Computed values

| crystal | symmetry | system | functional | average volume per atom [Å³ per atom] | measured |
|---|---|---|---|---|---|
| Ni₄CuAgIn₆ | No. 10 | - | r²SCAN | 18 | - |
| RaHgAs₂O₇ | No. 2 | - | r²SCAN | 16 | - |
| ordered Mg₀.₅Zn₀.₅PbAs₂ | No. 82 | +2.4% uniaxial strain along [100] | HSE06 | 28 | - |
| Ti₃SiN₂ | No. 194 | - | r²SCAN | 11 | - |
| YAgHfS4 | Imma | - | r²SCAN | 23 | - |
| ordered HfCuGe₀.₅Si₀.₅As | No. 115 | - | r²SCAN | 16 | - |
| NbN | Cmcm | - | MACE-MPA-0 (machine-learned potential) | 11 | NbN (Fm-3m): volume 10.57 Å³/atom (diffraction) |
| CsCuPuCl₆ | No. 5 | - | r²SCAN+U+rVV10 | 30 | - |
| La2Zn3Al5 | P4mm | - | PBEsol | 20 | - |
| ordered Zr₀.₅Ti₀.₅NiGe₂ | No. 99 | at 5 GPa | HISS | 15 | - |
| Ga5Al7O17 | Cm | - | r²SCAN | 11 | - |
| YSi₂Ge₂ | No. 164 | - | PBEsol | 20 | - |